Simulation summary

We ran r2SCAN+rVV10 on Ag2RuBr4F2 (space group C2/m) and found that its electron effective mass is 4.40 mₑ.
When an interstitial H atom in hexagonal antiperovskite Ba3SbN (space group P63/mmc) is calculated with DD-RSH-CAM, the (0/+1) CTL above the VBM is 1.50 eV and the (0/+1) CTL below the CBM is 0.00 eV.
When BaSnS2 (space group Pm) is calculated with r2SCAN and r2SCAN+rVV10, the largest ω_LO among the polar modes is 338 cm⁻¹.
We ran r²SCAN on Hg2CdSe2S (space group Cmc21) and found that its volume is 28.1 Å^3/atom.
When ML WS2 with an amorphous Hf2Sc2O7 overlayer is calculated with dielectric-dependent PBE0 (remark: a learned potential made the glass; this method failed its lab check), the calculated gate dielectric bandgap is 6.079 eV.
When Mo2SeS3 (space group P-6m2) is calculated with r²SCAN, the NLO coefficient d_powder is 2.34 pm/V, the largest second-harmonic generation d coefficient for all-parallel polarisations is 3.39 pm/V and the Miller's delta is 0.002 pm/V.
When α-MoB2 (space group P6/mmm) is calculated with OFR2, the electronic density of states near the Fermi level (within about 0.2 eV) is 0.501 states/eV per atom and the average Fermi velocity is 6.259 10⁵ m/s.
We ran r²SCAN on LaNiPdAl (space group P63mc) and found that its heat of formation is -0.68 eV per atom.
When Ti4Zn3In (space group P4/mmm) is calculated with r²SCAN, the (ρλ)_max (worst transport axis) is 53.0 ×10⁻¹⁶ Ω m².
We ran r2SCAN+U on Na3Li2PuO6 (space group C2/m) and found that its opposite-spin valence band edge below the VBM is 0.10 eV and its onset of opposite-spin states above the bottom of the conduction band is 0.23 eV.
We ran HSE06 on Al replacing Ge in K2ZrGe2O7 (space group C2/c) (remark: further charges may be stable) and found that its (-1/0) CTL above the VBM is 1.31 eV and its (-1/0) CTL below the CBM is 4.63 eV.
We ran r2SCAN+rVV10 on La6GeSb5 (space group C2/m) and found that its orbital-resolved DOS at E_F for La 5d (eV⁻¹ per La atom) is 0.28, its orbital-resolved DOS at E_F for La 4f (eV⁻¹ per La atom) is 0.092, its orbital-resolved DOS at E_F for Ge 4s (eV⁻¹ per Ge atom) is 0.002, its orbital-resolved DOS at E_F for Ge 4p (eV⁻¹ per Ge atom) is 1.79, its orbital-resolved DOS at E_F for Sb 5s (eV⁻¹ per Sb atom) is 0.003 and its orbital-resolved DOS at E_F for Sb 5p (eV⁻¹ per Sb atom) is 0.42.
We ran r²SCAN on LiTiCoH6 (space group F-43m) and found that its distance to the convex hull is 46 meV atom⁻¹, its E_coh is 3.06 eV per atom and its theoretical density is 3.32 g/cc.
When CuReO4 (copper(I) perrhenate) (space group I41cd) is calculated with MACE-MPA-0+D3(BJ) (machine-learned potential), the bulk modulus K is 41 GPa. Measurements on CuReO4 (I41cd) find a bulk modulus of 26 GPa (295 K, synchrotron X-ray diffraction in a diamond anvil cell with helium).
We ran HSE06 + spin-orbit coupling on n-type carriers in HgCd2Te2Se (space group Cmc21) and found that its thermoelectric power at 300 K and a carrier density of 1e+18 cm⁻³ is -169 μV/K and its thermoelectric power at 300 K and a carrier density of 1e+19 cm⁻³ is -54 μV/K.
When Zr2CuGa3 (space group Cm) is calculated with r²SCAN, the bulk modulus K is 128 GPa.